DFT results

## SrLaPt2Ga2 (#164)
r²SCAN results
nearest neighbours (Pt–Ga): 2.54 Å
nearest neighbours (La–Pt): 3.20 Å
nearest neighbours (Sr–Ga): 3.33 Å

## La2TiRh3Ge4 (#115)
r²SCAN results
electrons per atom (filled shells, Rh 4d): 8.4
band centre from the Fermi level (filled shells, Rh 4d): -2.60 eV
electrons per atom (filled shells, Ge 4s): 1.4
band centre from the Fermi level (filled shells, Ge 4s): -8.90 eV
electrons per atom (filled shells, Ge 4p): 2.8
band centre from the Fermi level (filled shells, Ge 4p): -3.04 eV

## KSc(SO4)2 (#164)
r²SCAN results
mean Bader charge (K): 0.91 e
mean Bader charge (Sc): 2.24 e
mean Bader charge (S): 4.14 e
mean Bader charge (O): -1.43 e

## InPaI6 (C2/m)
r2SCAN+rVV10 results
layer electron affinity: 4.88 eV
layer thickness between outermost nuclei: 4.14 Å
layer spacing in the crystal: 6.19 Å
shortest contact between layers: 4.14 Å

## Cr4AuGaC2 (P-6m2)
r²SCAN results
mean Bader charge (Cr): 1.10 e
mean Bader charge (Au): -0.76 e
mean Bader charge (Ga): -0.47 e
mean Bader charge (C): -1.59 e

## NiO2F (P-1)
r2SCAN+U+rVV10 results
bulk modulus: 44 GPa

## MgHgSn2P4 (#82)
a photovoltaic cell's simulation (drift-diffusion, with HSE06's gap and AMSET on r2SCAN's bands) results
cell efficiency under the laser at 520 nm: 33.6 %
fill factor under the laser at 520 nm: 83 %
short-circuit current per watt under the laser at 520 nm: 415 mA/W
open-circuit voltage under the laser at 520 nm: 0.98 V

## orthorhombic calcium hafnate (#62)
r2SCAN+rVV10 with HSE06's edges results
Schottky barrier for electrons against Al(001) by r2SCAN+rVV10 with HSE06's edges: 1.96 eV
Schottky barrier for holes against Al(001) by r2SCAN+rVV10 with HSE06's edges: 4.21 eV

## Hf2Co4P3 (#189)
r²SCAN results
density: 10.2 g/cm³

## Ti3Al (trititanium aluminide) (#59)
r²SCAN results
shear modulus: 68.7 GPa
Young's modulus: 170 GPa
Poisson ratio: 0.24
density: 4.24 g/cm³
hydrostatic bulk modulus: 107 GPa
universal anisotropy index: 0.14
expt.: Ti3Al (P63/mmc): shear modulus 59 GPa, Poisson's ratio 0.31 (polycrystal, 298 K), bulk modulus 113 GPa; Ti3Al (α2, P63/mmc): Young's modulus 145 GPa, density 4.28 g/cm³

## Ni3Co3S8 (#166)
r²SCAN results
site moments (Ni): -0.66 μB

## Li2TlRhO4 (#10)
r²SCAN results
mean electron effective mass: 0.69 m_e